{"formula": "B31 rhodium germanide", "xc": "optB86b-vdW", "formation energy [eV/atom]": -0.54, "experimental value": "formation enthalpy -110 kJ/mol (by direct synthesis calorimetry)"}
{"formula": "Sr3PtGa2", "sg": "Pnma", "xc": "r²SCAN", "mean Bader charge (Sr) [e]": 1.28, "mean Bader charge (Pt) [e]": -1.72, "mean Bader charge (Ga) [e]": -1.07}
{"formula": "CaMn2GeN4", "sg": "Pc, no. 7", "xc": "r²SCAN", "formation energy [eV/atom]": -0.54}
{"formula": "Cd2SnSiP4", "sg": "I-4, no. 82", "case": "C-for-P substitution, at the chemical potential limit most favorable to the defect", "xc": "r2SCAN with HSE06 band edges", "remark": "further charges may be stable", "formation energy with Fermi level in mid gap [eV]": 2.30}
{"formula": "Zr8C3ON4", "sg": "R-3m, no. 166", "xc": "r²SCAN", "formation energy [eV/atom]": -1.74}
{"formula": "Zr3Al", "sg": "Pm-3n, no. 223", "xc": "r²SCAN", "unscreened plasma energy of free electrons [eV]": 3.52, "lowest plasmon [eV]": 15.77, "plasmonic quality −ε1/ε2 at 633 nm": 0.33, "sunlight absorbed by an opaque piece [%]": 34, "daylight through a 10 nm film [%]": 21, "mean interband ε2 from 800 to 2500 nm": 54}
{"formula": "LaRhH6", "sg": "R-3m", "xc": "SevenNet-0 (machine-learned potential)", "lowest optical phonon at the zone centre (negative if imaginary) [cm⁻¹]": 11.04}
{"formula": "Sr2Ni3P3", "sg": "Immm, no. 71", "xc": "r²SCAN", "nearest neighbours (Ni–P) [Å]": 2.22, "nearest neighbours (Sr–P) [Å]": 3.03, "nearest neighbours (Sr–Ni) [Å]": 3.07}